MGGAC predicts that IrAl<sub>5</sub> (Pmmm) (+0.8% biaxial strain in the (010) plane) has a calculated band gap E<sub>g</sub> of 0.00 eV. HSEsol gives MgLaCu<sub>2</sub>Al (I-4m2) a calculated band gap E<sub>g</sub> of 0.00 eV. GW (G0W0@r2SCAN) gives YWO<sub>4</sub> (Cmmm) a calculated band gap E<sub>g</sub> of 1.92 eV. r2SCAN predicts that Mn2Pd5Cu (I4/mmm) has a calculated band gap E<sub>g</sub> of 0.00 eV. OFR2 predicts that ScZrZn<sub>6</sub> (P-6m2) has a calculated band gap E<sub>g</sub> of 0.00 eV. HSE06 predicts that CaTaSbO<sub>6</sub> (P-31c) has a calculated band gap E<sub>g</sub> of 4.88 eV. HSE06 predicts that AlAsO<sub>3</sub> (R-3) has a calculated band gap E<sub>g</sub> of 5.23 eV. r2SCAN predicts that SrCaSiS4 (P21/m) has a calculated band gap E<sub>g</sub> of 3.09 eV. mBEEF predicts that MgRhF6 (R-3) has a calculated band gap E<sub>g</sub> of 0.42 eV. HSE06 predicts that PbCd<sub>3</sub>Se<sub>3</sub>Te (Pmm2) has a calculated band gap E<sub>g</sub> of 2.01 eV. When Y3Al5O12 (Ia-3d) is measured, the optical gap is 6.9 eV (295 K, host exciton peak). r2SCAN0 predicts that yttrium aluminum garnet (Y<sub>3</sub>Al<sub>5</sub>O<sub>12</sub>) (on the r2SCAN structure) has a calculated band gap E<sub>g</sub> of 7.37 eV. r2SCAN gives Li2PaTi2S6 (C2/m) a calculated band gap E<sub>g</sub> of 0.00 eV. PBEsol gives RbK₂LaI₆ (R3, #146) a calculated band gap E<sub>g</sub> of 3.37 eV. B3PW91 predicts that InGa<sub>4</sub>AlP<sub>6</sub> (Pmm2) (+3% uniaxial strain along [001]) has a calculated band gap E<sub>g</sub> of 2.54 eV. HSE06 predicts that YAg2Te3 (C2/m) has a calculated band gap E<sub>g</sub> of 0.00 eV. HSE06 predicts that MgCN<sub>2</sub> (Pnma) has a calculated band gap E<sub>g</sub> of 5.72 eV. PBEsol predicts that the (1 0 1) HfTaGe surface (P4/nmm) (10.2 Å film) has a calculated band gap E<sub>g</sub> of 0.00 eV. G0W0 with spin-orbit coupling gives Sr<sub>23</sub>SiO<sub>24</sub> (Amm2) a calculated band gap E<sub>g</sub> of 3.67 eV. HSE06 predicts that BiCoFeO<sub>5</sub> (Pbam) has a calculated band gap E<sub>g</sub> of 0.00 eV. HSE06 predicts that Cs4ZnSnSb2Te2 (Pccm) has a calculated band gap E<sub>g</sub> of 1.36 eV. HSEsol predicts that Na<sub>3</sub>VB<sub>6</sub>O<sub>13</sub> (P2<sub>1</sub>2<sub>1</sub>2<sub>1</sub>) has a calculated band gap E<sub>g</sub> of 5.38 eV. HSE06 gives ordered Zn<sub>0.2</sub>Hg<sub>0.8</sub>S<sub>0.4</sub>Se<sub>0.6</sub> (F222) a calculated band gap E<sub>g</sub> of 0.28 eV. r2SCAN gives Tl<sub>2</sub>U<sub>3</sub>TiO<sub>12</sub> (R-3m) a calculated band gap E<sub>g</sub> of 1.97 eV. As measured, CuCl (F-43m) has a band gap of 3.42 eV (zincblende, 4 K, exciton absorption series). HSE06 predicts that nantokite (CuCl) (on the r2SCAN structure) has a calculated band gap E<sub>g</sub> of 2.37 eV.